Simulation summary

formula; space group; case; method; volume [Å³ per atom]; observed
tetragonal Ba₂KRbP₂; P4̄m2; 2 + 2 superlattice; PET-OMat-S (machine-learned potential); 39; -
hcp Fe; P63/mmc; -; vdW-DF-cx; 10; Fe (Im-3m): volume = 11.73 Å³/atom (diffraction)
V2CoIr5; Pbam; -; r²SCAN; 13; -
monoclinic ZnCaAs; C2/m; -; r²SCAN; 23; -
orthorhombic Mo₂Cu₃O₉; Pnma; -; r2SCAN+U; 14; volume = 13.74 Å³/atom (diffraction)
cubic PdSbAs; P2₁3; -; r²SCAN; 21; -
BaIrSiO6; P312; +1% uniaxial strain along [11-20]; r2SCAN+rVV10; 14; -
tetragonal PTO; -; +1.5% uniaxial strain along [110]; GGA-PBEsol; 13; unstrained PbTiO3 (P4mm): volume = 12.68 Å³/atom (298 K, diffraction)